Computed values

DD-PBE0 gives ICl in P21/c a calculated smallest valence-to-conduction band gap at the same k-point of 2.676 eV.
DFT-HSE06 predicts that MgTa₂O₆ in Pbcn, #60 has a calculated bandgap of 4.79 eV. In experiments on MgTa2O6 (P42/mnm), the band gap is 4.28 eV (absorption edge in optical transmission).
HSE06+SOC gives p-type carriers in Zr₂Pd₂AlBi in I4̄2d, #122 a max. power factor/τ (Seebeck magnitude ≥ 100 μV/K, T = 300 K) of 14 ×10¹⁰ W/(m K² s).
r2SCAN+U predicts that V₄O₇F₅ in P1, #1 has an elastic constant C44 of 45.9 GPa, an elastic constant C55 of 63.2 GPa, an elastic constant C66 of 39.7 GPa, an elastic constant C14 of -19.3 GPa, an elastic constant C15 of 11.6 GPa and an elastic constant C16 of -3.6 GPa.
r2SCAN+U predicts that BaGeMoO₅ in C2/c, #15 has an E_hull of 14 meV per atom and a calculated density of 5.60 g/cm3.
DFT-r2SCAN gives Zr₃Sn in Pm3̄m, #221 a ⟨V_Bader⟩(Zr) of 19.6 Å^3 and a ⟨V_Bader⟩(Sn) of 30.5 Å^3.
DFT-PBEsol gives YB₆ in Pm3̄m, #221 (-2% biaxial strain in the (110) plane) a volume per atom of 9.5 A^3/atom.
DFT-r2SCAN gives Ti₄Pd₃Cu₄ in Immm, #71 (remark: metallic, and in good metals electrons carry most of the heat) a ratio of bulk modulus to shear modulus of 3.41, a longitudinal elastic wave velocity (v_l) of 5.22 km s⁻¹, a shear sound velocity of 2.40 km s⁻¹, a v_m of 2.70 km s⁻¹, a characteristic Debye temperature Θ of 332 K and a minimum lattice thermal conductivity of 0.95 W/m-K.
r2SCAN+rVV10 with HSE06 band edges gives an O_Ge center in inverse perovskite Sr₃GeO in Pnma, #62 (remark: further charges may be stable) a ZPL (e⁻ capture at q = +1) of 0.41 eV, a lattice relaxation energy for electron capture by the +1 charge state of 0.25 eV, a mean phonon energy E_ph for capture of an electron by the +1 charge state of 28 meV, a Huang–Rhys factor (lower bound) for electron capture in the +1 charge state of 8.8 and a classical electron capture barrier ΔE_b (initial charge +1) of 0.03 eV.
DFT-r2SCAN gives Sr₂CuAl₇ in P4̄m2, #115 a bulk modulus B_0 of 61 GPa.
r2SCAN+rVV10 with HSE06 band edges predicts that a Dy_Hf center in CdI2-type HfS₂ (remark: 4f levels left out) has a (0/-1) CTL above the VBM of 0.03 eV and a (0/-1) CTL below the CBM of 1.83 eV.
DFT-r2SCAN gives NbFe₂Ni₈ in C2/m, #12 a n(Nb 4d) per atom summed over filled states of 4.5, a centre of gravity of the occupied Nb 4d states with respect to the Fermi energy of -3.37 eV, a n(Fe 3d) per atom summed over filled states of 6.6, a centre of gravity of the occupied Fe 3d states with respect to the Fermi energy of -3.51 eV, a n(Ni 3d) per atom summed over filled states of 8.8 and a centre of gravity of the occupied Ni 3d states with respect to the Fermi energy of -2.26 eV.
r2SCAN+rVV10 with HSE06 band edges predicts that a V_Te center in h-GaTe has a ZPL (e⁻ capture at q = 0) of 0.45 eV, a lattice relaxation energy for electron capture by the 0 charge state of 0.33 eV, a mean phonon energy E_ph for capture of an electron by the 0 charge state of 12 meV, a Huang–Rhys factor (lower bound) for electron capture in the 0 charge state of 28.7 and a classical electron capture barrier ΔE_b (initial charge 0) of 0.01 eV.
DFT-r2SCAN gives BaSbO₂Cl in Cmcm, #63 a single-axis rms displacement u_rms (Ba, 298 K) of 0.099 angstrom, a single-axis rms displacement u_rms (Sb, 298 K) of 0.089 angstrom, a single-axis rms displacement u_rms (O, 298 K) of 0.106 angstrom and a single-axis rms displacement u_rms (Cl, 298 K) of 0.129 angstrom.
DFT-r2SCAN gives BaZrSi3O9 in P-6c2 a vibrational free energy at 50 K of 87 meV per atom, a vibrational free energy at 100 K of 86 meV per atom, a vibrational free energy at 200 K of 77 meV per atom, a vibrational free energy at 298 K of 62 meV per atom, a vibrational free energy at 600 K of -15 meV per atom and a vibrational free energy at 1000 K of -169 meV per atom.
PET-OMat-S (machine-learned potential) predicts that CaLaRuNi in Amm2, #38 has a volume per atom of 23.5 A^3/atom.